DFT results

tetragonal RhPtAl2 (space group P4/mmm); MACE-MPA-0 (machine-learned potential); formation energy from the elements -1.01 eV atom⁻¹
hexagonal ZrWAlC (space group P-6m2); PET-OMAD-S (machine-learned potential); formation energy from the elements -0.41 eV atom⁻¹
hexagonal BaGeO3 (space group P6_3/mmc); SevenNet-0 (machine-learned potential); formation energy from the elements -2.21 eV atom⁻¹
CaRh6As3Te (space group P-6m2); PBEsol; formation energy from the elements -0.58 eV atom⁻¹
LiV3O6 (space group C2); r2SCAN; formation energy from the elements -2.60 eV atom⁻¹
TiWMoC2 (space group R3m); r2SCAN; formation energy from the elements -0.29 eV atom⁻¹
trigonal LuI2 (space group P-3m1); r²SCAN+rVV10; formation energy from the elements -1.23 eV atom⁻¹
tetragonal TiAg (space group P4/nmm); PBE; formation energy from the elements -0.04 eV atom⁻¹; vs experimental value: formation enthalpy = -3.199 kJ/mol (powder, direct synthesis calorimetry)
tetragonal PdIrSe2 (space group P4_2/m); r2SCAN; formation energy from the elements -0.14 eV atom⁻¹
tetragonal SrPd2Ag4 (space group I4/mmm); r2SCAN; formation energy from the elements -0.23 eV atom⁻¹
trigonal SnSbTe (space group P-3m1); r2SCAN; formation energy from the elements -0.17 eV atom⁻¹
monoclinic TlAg4Te4 (space group C2/m); r²SCAN+rVV10; formation energy from the elements -0.10 eV atom⁻¹